DFT results

Q: What does DFT (r2SCAN) give for K2PtS2 [Immm]?
A: The density is 4.64 g/cm³, the energy above competing phases is -107 meV/atom and the cohesive energy is 3.78 eV/atom.

Q: What does r2SCAN+rVV10 give for triclinic Mg₂B₂O₅ [P1̄, #2]?
A: The density is 2.95 g/cm³, the energy above competing phases is -16 meV/atom and the cohesive energy is 6.28 eV/atom.
Measurements on Mg2B2O5 (P-1) find a density of 2.92 g/cm³ (triclinic).

Q: What does DFT (r2SCAN) give for cubic KCa₂Tl [Fm3̄m, #225]?
A: The density is 4.08 g/cm³, the energy above competing phases is 156 meV/atom and the cohesive energy is 1.95 eV/atom.

Task: estimate the DFT (LDA) result for Mg3PbS4 [Pm-3m].
Answer: volume 20 Å³ per atom

Q: What does PET-OMat-S (machine-learned potential) give for tetragonal Ga₂AlPN₂ [I4̄m2, #119]?
A: The shear modulus (Hill average) is 70.06 GPa, the Young's modulus (Hill average) is 177.7 GPa, the elastic constant C11 is 244.2 GPa, the elastic constant C12 is 51.01 GPa, the elastic constant C13 is 98.41 GPa and the elastic constant C33 is 169.5 GPa.

Q: What does anisotropic Eliashberg theory in PBEsol give for tetragonal ThAuSi [I4₁md, #109]?
A: The superconducting temperature by anisotropic Eliashberg theory is 3.1 K.

Task: estimate the HSE06@PBE result for trigonal YAlN₂ [P3m1, #156] (-2% isotropic strain within the (0001) plane).
Answer: computed band gap 2.9 eV

Q: What does r2SCAN+D4 with independent particles and r2SCAN+D4's gap, at long wavelengths give for orthorhombic GeSe₂ [Pna2₁, #33]?
A: The long-wave birefringence by independent particles is 0.032 and the long-wave refractive index by independent particles is 2.81.
In the lab, GeSe2 (phase not stated) shows a refractive index of 2.83 (at 589 nm, middle principal value).

Q: What does VASP (PBEsol with hybrid band edges) give for GaSe grown at 350 °C (anion share 0.75) with Mg at a doping level of 10^17.6 cm⁻³?
A: The log10 of the holes per cm³ is 12.75.

Q: What does DFT (r2SCAN) give for tetragonal NbTiMo [I4mm, #107] (remark: doubtful: the cell is unstable against strain in DFT)?
A: The elastic constant C11 is 264.3 GPa, the elastic constant C12 is 111.8 GPa, the elastic constant C13 is 119.1 GPa, the elastic constant C33 is 245.3 GPa and the elastic constant C44 is -68.51 GPa.

Task: estimate the DFT (r2SCAN) result for Ge3Te2Se [P3m1].
Answer: hole mass in the heaviest direction 0.93 mₑ, density-of-states mass of the holes 1.36 mₑ, holes' distance to the next band at their edge 0.55 eV, holes' least distance to the next band, among the states near their edge 0.41 eV and complexity factor of the electrons 8.7

Q: What does DFT (r2SCAN) give for cubic Rh₃InN [Pm3̄m, #221]?
A: The density is 10.64 g/cm³, the cohesive energy is 4.80 eV/atom and the states at Fermi level is 0.747 per eV per atom.

Task: estimate the DFT (r2SCAN) result for orthorhombic BaMgGa [Pnma, #62].
Answer: density 4.30 g/cm³, energy above competing phases 47 meV/atom, cohesive energy 2.52 eV/atom and states at Fermi level 0.86 per eV per atom

Q: What does DFT-PBE give for tetragonal Ca₂Mn₂NiSb₄ [P4mm, #99]?
A: The magnetic moment is 0.0 μB per atom.

Task: estimate the DFT-PBEsol result for the (110) surface of δ′-Ti2N [I41/amd] (7.3 Å film).
Answer: density of states within about 0.2 eV of the Fermi level 0.889 states/eV per atom

Task: estimate the DFT-PBE result for the (103) surface plane of tetragonal Rh₂AlH₂ [I4/mmm, #139].
Answer: work function 5.0 eV

Task: estimate the DFT-PBEsol result for tetragonal ScRh₃B [P4/m, #83].
Answer: density 9.00 g/cm³ and states at Fermi level 0.66 per eV per atom

Q: What does PW91 give for antiperovskite Sr₃NSb [Pm3̄m, #221] (+1.6% isotropic strain within the (111) plane)?
A: The computed smallest direct gap is 0.233 eV.
Experiment gives Sr3NSb (Pm-3m) an optical gap of 1.15 eV (at an unstated temperature, by diffuse reflectance, on a powder).

Q: What does HSE06@PBE give for B3 ZnO (uniaxial strain ∥ [110]: -1.2%)?
A: The computed smallest direct gap is 2.441 eV.
Experiment gives unstrained ZnO (zinc blende, F-43m) a band gap of 3.27 eV.

Q: What does DFT-PBE give for the (010) surface plane of orthorhombic Ca₂Au₃ [Cmcm, #63]?
A: The work function is 2.8 eV.

Task: estimate the hybrid DFT (HSE06) result for monoclinic BeGeN₂ [Pm, #6].
Answer: volume 9 Å³ per atom

Q: What does DFT-PBE give for KCl?
A: The shear modulus (Hill average) is 9.25 GPa, the Young's modulus (Hill average) is 23.34 GPa, the elastic constant C11 is 36.29 GPa, the elastic constant C12 is 6.32 GPa and the elastic constant C44 is 6.63 GPa.
When it is measured, the shear modulus is 10 GPa (cubic, polycrystal, 293 K), the Young's modulus is 24 GPa (single crystal, 298 K, forged), the C11 is 39.8 GPa (rock-salt, single crystal, 293 K), the C12 is 7.05 GPa (sylvite, single crystal, 298 K) and the C44 is 6.25 GPa (rocksalt).

Task: estimate the DFT (r2SCAN) result for triclinic Li₁₁Co₂N₇ [P1, #1].
Answer: density 2.64 g/cm³, energy above competing phases 63 meV/atom and cohesive energy 3.37 eV/atom

Task: estimate the DFT (r2SCAN) result for rhombohedral Ca₃WO₆ [R3̄, #148].
Answer: formation energy -3.1 eV per atom
Experimentally, Ca3WO6 (P21/c) has a formation enthalpy of -2933 kJ/mol (298 K).

Q: What does r2SCAN+rVV10 give for trigonal Ca₂SBr₂ [P3̄m1, #164]?
A: The electron effective mass is 0.67 electron masses.

Q: What does DFT (r2SCAN) give for monoclinic Tl₂PbZrS₄ [C2/c, #15]?
A: The density-of-states mass of the electrons is 0.37 mₑ, the electron mass in the lightest direction is 0.27 mₑ, the electron mass in the heaviest direction is 0.50 mₑ, the electrons' distance to the next band at their edge is 0.61 eV, the density-of-states mass of the holes is 0.44 mₑ and the hole mass in the lightest direction is 0.26 mₑ.

Q: What does HSEsol give for hexagonal SrAuSb [P6₃/mmc, #194]?
A: The computed band gap is 0.0 eV.

Q: What does DFT (r2SCAN) give for rhombohedral Sr₂ZnTeO₆ [R3̄m, #166]?
A: The formation energy is -2.2 eV per atom.

Q: What does hybrid DFT (HSE06) give for Ba3MoN3H [P-6m2]?
A: The volume is 20 Å³ per atom.

Task: estimate the DFT-PBEsol result for B2 MgAu (uniaxial strain ∥ [001]: -2.4%).
Answer: density of states within about 0.2 eV of the Fermi level 0.273 states/eV per atom, mean Fermi velocity 13.10 10⁵ m/s, Drude plasma energy (mean over directions) 8.851 eV, Drude plasma energy (in the basal plane) 8.870 eV, Drude plasma energy (along c) 8.814 eV and resistivity times mean free path, ρλ (mean over directions) 8.652 10⁻¹⁶ Ω m²

Task: estimate the hybrid DFT (HSE06) result for trigonal ZnCl₂ [P3̄1m, #162].
Answer: computed least direct gap 3.79 eV

Task: estimate the hybrid DFT (HSE06) result for trigonal CsTl₂Bi₃Te₆ [P3̄m1, #164].
Answer: computed least direct gap 0.86 eV